Calculated properties

## sodium lanthanum cerium telluride Na3La2CeTe6 (C2/m)
HSE06 hybrid DFT results
computed band gap: 2.05 eV

## Cd2ZnTe2Se (Cmc2_1)
r2SCAN+rVV10 results
non-polar reference's energy above the crystal: 153 meV/atom

## ordered Sc0.125Ga0.875N (Cm), gallium-on-nitrogen antisite, 2a position with (x, y, z) = (0.69, 0, 0.0)
r2SCAN with HSE06 band edges results
remark: further charges may be stable
unpaired electrons (charge +4): 0.00
unpaired electrons (charge +1): 1
unpaired electrons (charge 0): 2
unpaired electrons (charge -1): 1
unpaired electrons (charge -2): 0.00

## PtSeTe on HfNCl
r2SCAN+rVV10 with HSE06 band edges results
electron barrier from the lower sheet into the upper: 0.435 eV

## ordered ZnTe0.2Se0.8 (I-4m2)
r2SCAN meta-GGA results
highest mode slope: 4.2 cm-1/GPa
highest mode Gruneisen parameter: 1.12
least Gruneisen parameter of modes from 50 cm-1: -0.9
bulk modulus: 62 GPa

## half-Heusler NbRuSb(110) slab (F-43m), outermost layer NbRuSb, subsurface NbRuSb
r2SCAN meta-GGA results
surface energy: 1.97 J/m2

## rubidium-intercalated graphite (RbC8)
HSE06 with spin–orbit coupling results
undoped conductivity over relaxation time (a, 300 K): 510 ×10¹⁸ per Ω m s
undoped conductivity over relaxation time (a, 600 K): 510 ×10¹⁸ per Ω m s
undoped conductivity over relaxation time (a, 900 K): 510 ×10¹⁸ per Ω m s
undoped conductivity over relaxation time (b, 300 K): 520 ×10¹⁸ per Ω m s
undoped conductivity over relaxation time (b, 600 K): 520 ×10¹⁸ per Ω m s
undoped conductivity over relaxation time (b, 900 K): 520 ×10¹⁸ per Ω m s

## intermetallic Ti2VNi9 (P4/mmm)
r2SCAN meta-GGA results
absorption of a small sphere in water (400 to 700 nm): 7.3 μm²/μm³
absorption of a small sphere in water (700 to 1350 nm): 2.0 μm²/μm³

## BaSeS2 (P-42_1m), conduction-band electrons
HSE06 with spin–orbit coupling results
highest power factor over relaxation time (with a coefficient of at least 100 microvolt per K, 300 K): 3.7 ×10¹⁰ W/(m K² s)
highest power factor over relaxation time (with a coefficient of at least 100 microvolt per K, 600 K): 22 ×10¹⁰ W/(m K² s)

## ordered In0.25Ga0.75N (Cm)
HSE06 hybrid DFT results
computed band gap: 2.18 eV
experiment: In0.25Ga0.75N (alloy, wurtzite, P63mc): band gap 2.71 eV (film, spectroscopic ellipsometry)

## lutetium aluminum oxide LuAlO3 (Imma)
r2SCAN meta-GGA results
elastic constant (C11): 397 GPa
elastic constant (C12): 102 GPa
elastic constant (C13): 118 GPa
elastic constant (C22): 314 GPa
elastic constant (C23): 151 GPa
elastic constant (C33): 475 GPa

## calcium magnesium nickel oxide CaMg14NiO16 (P4/mmm)
r2SCAN+U results
energy above hull: 38 meV/atom
density: 3.75 g/cm³

## manganese aluminum telluride MnAl2Te4 (I-42m)
r2SCAN+rVV10 results
distance to the next valence band of its spin: 0.01 eV

## ordered GaSe0.5S0.5 (R3m), 2D slab, 4 layers thick
r2SCAN+D3(BJ) results
remark: doubtful
surface electron affinity: 3.57 eV

## FeNi2 (C2/m)
r2SCAN meta-GGA results
energy of formation: -0.10 eV/atom

## ordered Hf1.5Ti1.5Al (Pmmm)
r2SCAN meta-GGA results
remark: metallic, and in good metals electrons carry most of the heat
bulk over shear modulus: 1.64
longitudinal sound speed: 4.78 km/s
transverse sound speed: 2.77 km/s
mean sound speed: 3.08 km/s
Debye temperature: 347 K
minimum lattice thermal conductivity: 0.82 W/(m K)

## α-Al2O3, carbon dopant on an oxygen site
r2SCAN with HSE06 band edges results
remark: further charges may be stable
zero phonon line (electron capture at charge 0): 4.50 eV
relaxation energy (electron capture at charge 0): 1.35 eV
mean phonon energy (electron capture at charge 0): 78 meV
lower bound on the Huang Rhys factor (electron capture at charge 0): 17.2
emission peak if radiative (electron capture at charge 0): 3.15 eV

## intermetallic NiPt5 (C2/m)
r2SCAN meta-GGA results
resistivity times mean free path along worst axis: 8.37 ×10⁻¹⁶ Ω m²
spin polarisation of current: 0.0 %

## Al5As3S3 (Pmm2)
r2SCAN meta-GGA results
elastic constant (C11): 124 GPa
elastic constant (C12): 12.6 GPa
elastic constant (C13): 35.1 GPa
elastic constant (C22): 111 GPa
elastic constant (C23): 32.9 GPa
elastic constant (C33): 75.8 GPa

## francium silver copper fluoride Fr2AgCuF6 (I4/mmm)
r2SCAN meta-GGA results
energy above hull: 0.0 meV/atom
density: 7.12 g/cm³
formation energy with spin-orbit coupling: -2.185 eV/atom

## ordered AlAs0.5P0.25Sb0.25 (I-4), cell parameters taken from Ga4As2PSb
HSE06 hybrid DFT results
computed band gap: 1.69 eV

## K2SiP2 (Ibam)
r2SCAN+rVV10 results
energy above hull: 0.0 meV/atom
cohesive energy: 3.36 eV/atom
density: 2.10 g/cm³

## FeV2Si2 (P4/mbm)
r2SCAN meta-GGA results
volume: 12.6 Å³/atom

## CaZr4(PO4)6 (R-3)
r2SCAN meta-GGA results
rms displacement along one axis at 298 K (Ca): 0.118 Å
rms displacement along one axis at 298 K (Zr): 0.069 Å
rms displacement along one axis at 298 K (P): 0.075 Å
rms displacement along one axis at 298 K (O): 0.118 Å

## Ag3TaSe2S2 (Cmm2)
r2SCAN+rVV10 and r2SCAN results
electron Frohlich coupling: 0.226
electron polaron binding: 6.8 meV
electron polaron mass: 0.57 m_e
hole Frohlich coupling: 0.262
hole polaron binding: 7.9 meV
hole polaron mass: 0.74 m_e

## AgCuIn2Se4 (I-42m)
r2SCAN+rVV10 results
rms displacement at 298 K (Se, c): 0.119 Å
rms displacement at 298 K (Se, perpendicular to c): 0.125 Å

## magnesium aluminum hydride MgAl2H8 (P-3m1)
r2SCAN+rVV10 results
nearest neighbours (Al–H): 1.60 Å
nearest neighbours (Mg–H): 1.88 Å

## La5Ir6In11 (Cmmm), 193Ir Mössbauer spectrum
r2SCAN meta-GGA results
mean isomer shift against Ir metal: 0.27 mm/s

## sodium chromium vanadium oxide Na3Cr3VO8 (C2)
r2SCAN+U results
Curie Weiss temperature: -114 K

## Janus SnSeS (P3m1), interstitial H
r2SCAN+rVV10 with HSE06 band edges results
remark: further charges may be stable
unpaired electrons (charge +1): 0.00
unpaired electrons (charge 0): 1

## Ag2CdI4 (I-42m)
r2SCAN and r2SCAN+rVV10 results
refractive indices for light polarised (across c): 2.120
refractive indices for light polarised (along c): 2.126

## C28H34CdN6O10 (P-1)
r2SCAN+rVV10 results
volume: 9.0 Å³/atom